{"formula": "monoclinic As2Se3", "sg": "P21/c", "case": "interstitial Ni", "xc": "hybrid DFT (HSE06)", "remark": "further charges may be stable", "zero phonon line (hole capture at charge 0) [eV]": 1.37, "relaxation energy (hole capture at charge 0) [eV]": 0.66, "emission peak if radiative (hole capture at charge 0) [eV]": 0.71, "emission width at 300 K (hole capture at charge 0) [eV]": 0.44}
{"formula": "BaMgInGe2", "sg": "#119", "xc": "DFT (r2SCAN)", "absorption of a small sphere in water (400 to 700 nm) [μm²/μm³]": 10, "absorption of a small sphere in water (700 to 1350 nm) [μm²/μm³]": 5.5}
{"formula": "YGe2", "sg": "#63", "xc": "DFT (r2SCAN)", "states at the Fermi level per eV per atom of its element (Y 4d)": 0.53, "states at the Fermi level per eV per atom of its element (Ge 4s)": 0.023, "states at the Fermi level per eV per atom of its element (Ge 4p)": 0.34}
{"formula": "CaZn5", "sg": "#62", "xc": "DFT (r2SCAN)", "states at the Fermi level per eV per atom of its element (Ca 3d)": 0.59, "states at the Fermi level per eV per atom of its element (Zn 3d)": 0.007}
{"formula": "K2MoS4", "sg": "Pnma", "xc": "r2SCAN+rVV10 shifted to the HSE06 gap", "calculated onset above band gap [eV]": 0.20, "onset of direct absorption at 10 per μm [eV]": 2.56, "direct absorption at 589 nm [per μm]": 0.00, "efficiency of an ideal solar cell 0.5 μm thick by direct absorption [%]": 15.5}
{"formula": "Bi2ZnZrO6", "sg": "#146", "case": "Sn dopant on a Bi site (Sn_Bi), Wyckoff site 3a, (x, y, z) = (0, 0, 0.5), atomic chemical potentials minimizing the defect formation energy", "xc": "r2SCAN with HSE06 band edges", "formation energy with Fermi level at valence band top (charge +1) [eV]": -0.98, "formation energy with Fermi level at valence band top (charge 0) [eV]": 2.13, "formation energy with Fermi level at valence band top (charge -1) [eV]": 4.12}
{"formula": "SrMnGe2", "sg": "P21/m", "xc": "DFT (r2SCAN)", "electrons per atom (filled shells, Mn 3d)": 5.6, "band centre from the Fermi level (filled shells, Mn 3d) [eV]": -3.27, "electrons per atom (filled shells, Ge 4s)": 1.6, "band centre from the Fermi level (filled shells, Ge 4s) [eV]": -8.74, "electrons per atom (filled shells, Ge 4p)": 3.4, "band centre from the Fermi level (filled shells, Ge 4p) [eV]": -2.74}
{"formula": "AcBr3", "sg": "R-3c", "experiment": "AcBr3 (P63/m): volume 33.06 Å³/atom (diffraction)", "xc": "DFT (r2SCAN)", "volume [Å³ per atom]": 41}
{"formula": "Zr2Fe5SiB2", "sg": "#6", "xc": "DFT (r2SCAN)", "net magnetic moment [μB per atom]": 0.3}
{"formula": "La0.5Bi0.5Ga0.5Sc0.5O3/strontium titanate heterojunction (substrate: SrTiO3(001))", "xc": "a dielectric-dependent hybrid + spin-orbit coupling", "remark": "this method failed a lab check: barrier for electrons", "electron barrier from the first layer into the second [eV]": -0.811}
{"formula": "YbO", "sg": "Fm-3m", "xc": "DFT (r2SCAN)", "reflectance (450 nm) [%]": 26, "reflectance (550 nm) [%]": 30, "reflectance (633 nm) [%]": 35, "reflectance (650 nm) [%]": 36}
{"formula": "Pr2Pd2In(100) slab", "sg": "#127", "case": "outermost layer half a layer of In, subsurface Pd", "xc": "DFT (r2SCAN)", "tensile surface stress averaged over directions [N/m]": 0.3}